DFT results

Compound & Space group & Case & measured & Method & Remark & Result \\
\hline
KPb₂SbTe₄ & C2/m & - & - & r2SCAN+rVV10 & - & magnetic moment 0.00 μ_B/atom \\
TlDyTe₄ & P4/nbm & - & - & DFT (r2SCAN) & - & E_f -0.82 eV/atom \\
Pb₂MoWO₈ & I4̄ & - & - & PET-OMAD-S (machine-learned potential) & - & transverse wave speed cT in a polycrystalline solid 1.769 km/s; Debye temperature (elastic) 241.1 K \\
copper(I) bromide-IV & P4/nmm & - & CuBr (γ, F-43m): density 5.26 g/cm³ (X-ray density) & optB86b-vdW & - & theoretical density 5.52 g cm⁻³; energy above the convex hull of competing phases 52 meV atom⁻¹ \\
Tl₂NiSiSe₄ & I4/mcm & - & - & r2SCAN+rVV10 & - & electron band mass 0.40 m_0 \\
K₂SnBi & P4/mmm & - & - & r2SCAN+rVV10 & - & smallest eigenvalue of the plasma frequency tensor 1.08 eV; α_sol (flat surface) 31 %; plasmonic figure of merit −ε′/ε″ at 633 nm 6.53; spectral reflectance at 633 nm 70 %; reflectance contrast between polarisations at 633 nm 76 points \\
Cs₂Rb₂RuO₄ & C2/m & - & - & DFT (r2SCAN) & - & volume 22.8 Å^3/atom \\
BaPb2Cl6 & P3 & - & - & r2SCAN+rVV10 & - & theoretical density 5.34 g cm⁻³; energy above the convex hull of competing phases 13 meV atom⁻¹; cohesive energy per atom 3.78 eV/atom \\
Cs₂KAlAs₂ & Ibam & - & - & hybrid DFT (HSE06) & - & calculated band gap Eg 1.57 eV \\
half-Heusler YNiSb & - & (001) plane strained biaxially by +2.4% & unstrained YNiSb (F-43m): thermal conductivity 2.3 W/(m K) (300 K, lattice part) & PET-OMAD-S (machine-learned potential) & - & average lattice thermal conductivity at room temperature 6.515 W m-1 K-1; lattice thermal conductivity perpendicular to the c axis at room temperature 6.072 W m-1 K-1; c-axis component of the lattice thermal conductivity tensor at room temperature 7.400 W m-1 K-1; average κL at room temperature (isotopically pure) 6.644 W m-1 K-1 \\
CsSb₃O₄I₂ & P1 & - & - & DFT (r2SCAN) & - & magnetic moment 0.00 μ_B/atom \\
LiCu₂CrF₇ & C2/c & - & - & DFT (r2SCAN) & - & magnetic moment 0.36 μ_B/atom \\
rubidium hexafluorophosphate & Fm3̄m & - & - & DFT (r2SCAN) & - & theoretical density 2.22 g cm⁻³; energy above the convex hull of competing phases 40 meV atom⁻¹; cohesive energy per atom 4.17 eV/atom \\
AcPdPbBi & P4/nmm & - & - & DFT-PBE & - & magnetic moment 0.00 μ_B/atom \\
Mg2Ni3GaO8 & Imm2 & - & - & DFT (r2SCAN) & - & E_f -1.78 eV/atom \\
BaAl2Si2 & I4/mmm & - & - & DFT-PBEsol & - & lowest optical-branch frequency at the BZ center (negative for an imaginary mode) 122.5 cm-1 \\
CsCl-type LiAg & Pm-3m & - & - & DFT-PBEsol & - & electrical resistivity of a square nanowire 8 nm wide at room temperature 15.6 micro-ohm cm \\
CaO2 & C2/c & - & - & r2SCAN+rVV10 & - & magnetic moment 0.00 μ_B/atom \\
Cd2OFCl & Cmme & on the lattice of Pb2OFCl & - & DFT-PBE & - & calculated band gap Eg 0.92 eV \\
InGaAlP₃ & P3m1 & +2.4% strain along the [0001] axis, no transverse cell relaxation & - & GFN1-xTB (tight binding) & - & strain energy 5.447 meV atom⁻¹; σ_uniaxial (tensile > 0) 3.090 GPa \\
Ta2TiB6 & R-3m & - & - & DFT-PBEsol & - & E_f -0.88 eV/atom \\
bismuth monoxide & R3̄m & - & - & r2SCAN+rVV10 & - & magnetic moment 0.00 μ_B/atom \\
RbSbTe₂ & P6₃/mmc & - & - & r2SCAN+rVV10 & - & magnetic moment 0.00 μ_B/atom \\
hexagonal rubidium antimonide & P6₃/mmc & - & - & DFT (r2SCAN) & - & magnetic moment 0.00 μ_B/atom \\
MgTi₂N & P3̄m1 & - & - & DFT (r2SCAN) & - & E_f -1.04 eV/atom \\
V₂Si & I4/mmm & - & - & DFT-PBE & - & calculated band gap Eg 0.00 eV \\
MoO3 & P21 & - & MoO3 (Pnma): highest zone-centre phonon 996 cm⁻¹ (298 K, b_u Mo-O stretch, infrared) & r2SCAN+rVV10 & without LO-TO splitting & top zone-centre optical mode 1001 cm-1 \\
RaFeO₃ & P3̄m1 & element: Fe & - & r2SCAN, calibrated & - & ⁵⁷Fe Mössbauer isomer shift δ 0.08 mm/s \\
Cs₄BaI₆ & P4/mmm & - & - & r2SCAN+rVV10, harmonic & - & softest optical mode frequency at the Γ point (r2SCAN, negative for an unstable mode) 27 cm-1; ω_max(Γ) (r2SCAN, no LO-TO splitting) 96 cm-1; minimum r2SCAN phonon frequency at cell-doubling zone-boundary points (negative if imaginary) 10 cm-1; most negative vibrational frequency with the r2SCAN meta-GGA (0 if all frequencies are real) 0 cm-1; phonon cutoff frequency from r2SCAN 103 cm-1; first moment of the normalized r2SCAN phonon density of states 58 cm-1 \\
Au₃PS₃ & R3c & - & - & DFT-PBEsol & - & total (electronic + ionic) dielectric constant 11.1 \\
LiSmO2 & Pnma & - & LiSmO2 (δ, P21/c): density 6.64 g/cm³ (powder, from unit cell) & DFT (r2SCAN) & - & theoretical density 5.88 g cm⁻³; energy above the convex hull of competing phases 17 meV atom⁻¹ \\
NaPd & P6₃/mmc & - & - & DFT (r2SCAN) & - & shear modulus of elasticity 19 GPa; tensile modulus 50 GPa \\